We ran r²SCAN+U on LiMnF5 (space group I-4) and found that its net magnetization is 0.0 μB per atom.
When ZrRuNiSi2 (space group I-4m2) is calculated with WC, the average DOS within approximately ±0.2 eV of the Fermi level is 0.490 states/eV per atom.
When RbAuI2 (space group I4/mcm) is calculated with HSE, the calculated E_g (direct) is 4.12 eV.
We ran GGA-PBEsol on 2H-silicon carbide (space group P6_3mc) ((10-10)-plane biaxial strain: +4.5%) and found that its cell volume per atom is 11 A^3/atom. In experiments on unstrained SiC (P63mc), the volume is 10.34 Å³/atom (diffraction).
When CdGa2Se4 (cadmium gallium selenide) (space group R-3m) is calculated with r²SCAN+D4, the m_e* is 0.13 m_0. When CdGa2Se4 (I-4) is measured, the electron mass is 0.14 m_e (single crystal, 13 K, analysis of measured exciton spectra).
We ran GGA-PBEsol on a neutral vacancy on the cobalt sublattice in IrCo3Si4 (space group R3) (32 atoms per supercell) and found that its calculated E_LUMO − E_HOMO is 0.000 eV.
When BN (boron nitride) (space group F-43m) ((001)-plane biaxial strain: -1.5%) is calculated with GGA-PBEsol, the cell volume per atom is 6 A^3/atom. In the lab, unstrained BN (F-43m) shows a volume of 5.91 Å³/atom (diffraction).
When Cs3Mn2GeCl9 (space group P-3m1) is calculated with HSE, the calculated E_g (direct) is 4.19 eV.
We ran GW (G0W0 from PBE) on TiGe (space group F-43m) and found that its calculated min. direct gap is 0.481 eV.
We ran r²SCAN+U on orthorhombic perovskite iron(II) titanate and found that its enthalpy of formation is -2.5 eV atom⁻¹. As measured, FeTiO3 (ilmenite, R-3) has a formation enthalpy of -1231.3 kJ/mol (298 K).
We ran GGA-PBEsol on dolomite (CaMgC2O6) ((0001)-plane biaxial strain: -2%) and found that its wavenumber of the lowest-lying optical phonon at the Brillouin zone centre (negative if imaginary) is 133.2 1/cm, its lattice thermal conductivity at 300 K, averaged over x, y and z is 6.899 W/mK, its κ_ph(300 K) perpendicular to the c axis is 7.341 W/mK, its lattice thermal conductivity parallel to c (300 K) is 6.016 W/mK and its directionally averaged lattice thermal conductivity at 300 K without isotope scattering is 6.939 W/mK. In experiments on unstrained CaMgC2O6 (dolomite, R-3), the thermal conductivity is 5.51 W/(m K) (293 K), the thermal conductivity is 4.7 W/(m K) (single crystal, in the basal plane, 298 K) and the thermal conductivity is 4.3 W/(m K) (single crystal, along c, 298 K).
We ran GGA-PBEsol on NiAs-type titanium arsenide (space group P6_3/mmc) and found that its average DOS within approximately ±0.2 eV of the Fermi level is 0.799 states/eV per atom, its average Fermi velocity is 3.021 10⁵ m/s, its Hill-averaged shear modulus G_H is 68.71 GPa, its VRH Young's modulus is 174.6 GPa, its C11 is 176.9 GPa and its C12 is 72.20 GPa.